formula  space group  case  experiment  functional  calculated electronic band gap [eV]
MoCu2Ag  P4/mmm  -  -  r2SCAN meta-GGA  0.00
Lu₄Sr₂BaO₉  R3, #146  -  -  HSE06 hybrid DFT  5.05
C14H16N2OPd  P-1  -  -  HSE06 hybrid DFT  2.92
Ba₃N₂  P3̄m1, #164  -  -  HSE06 hybrid DFT  0.00
PtPbO₄  P2/m, #10  -  -  r2SCAN meta-GGA  0.43
K₄OBrI  I4mm, #107  -  -  DFT-LDA  1.01
Ag₃PO₄  P4̄3n, #218  -  -  HSE06 hybrid DFT  1.77
NiLiN  Pmc2₁, #26  -  -  r2SCAN meta-GGA  0.37
SnPt₂Se₆  C2/m, #12  -  -  GW (G0W0@r2SCAN)  1.15
Sn₂MgSe₃  C2/c, #15  -  -  HSE06 hybrid DFT  0.46
Sn₄Zr₄TiHf  P4/m, #83  at the lattice parameters of HfTiZr₄Ga₄  -  HSE06 hybrid DFT  0.00
HfO₂  Pbcn, #60  -  HfO2 (monoclinic, P21/c): band gap 5.7 eV  HSE06 hybrid DFT  5.91
CrAg₃O₄Cl  P4/nmm, #129  -  -  HSE06 hybrid DFT  2.28
SnBiNa₂Cl₈  P2/m, #10  -  -  HSE06 hybrid DFT  1.02
SnAu₂Ag₉  P4/mmm, #123  -  -  r2SCAN meta-GGA  0.00
VMoGe4  C2/m  -  -  r2SCAN meta-GGA  0.00
MnCePb₂O₆  C2/m, #12  -  -  r2SCAN+U  1.61
MoCaSr₂O₆  C2/m, #12  -  MoCaSr2O6 (P21/c): optical gap 2.7 eV (at room temperature, from the onset of optical absorption)  r2SCAN meta-GGA  2.67
Gd₂Si₂O₇  Pnma, #62  -  -  HSE06 hybrid DFT  6.87
C22H24La2O16  P-1  -  -  HSE06 hybrid DFT  4.63
CrZr₄N₅  R3̄m, #166  -  -  HSE06 hybrid DFT  0.00
Zr₂Y₃N₄  P3̄m1, #164  -  -  OFR2  0.00
Cu₂Si  Fm3̄m, #225  -  -  r2SCAN meta-GGA  0.00
Pb7Bi4Se13  C2/m  -  band gap 0.29 eV (monoclinic)  r2SCAN meta-GGA  0.88
berlinite-type GaPO₄  -  -  band gap 7.1 eV  HSE06 hybrid DFT  6.69
CuBC₄N₄  P4̄3m, #215  under biaxial strain of -1.2% in the (111) plane  -  HSE06 hybrid DFT  4.83
NpMgBr₆  C2/m, #12  -  -  HSE06 hybrid DFT  2.76
Nb₃CuO₈  P2₁/c, #14  -  band gap 1.3 eV (300 K)  DFT-LDA  0.79
AlZnScLa  F4̄3m, #216  -  -  r2SCAN meta-GGA  0.00
CaPtO3  Cmcm  +0.75% shear strain between [100] and [010]  -  HSE12  3.57
VNb₂B₆  R3̄m, #166  -  -  r2SCAN meta-GGA  0.00
AlGa₅In₄Cu₁₀S₂₀  P1, #1  -  -  HSE06 hybrid DFT  1.83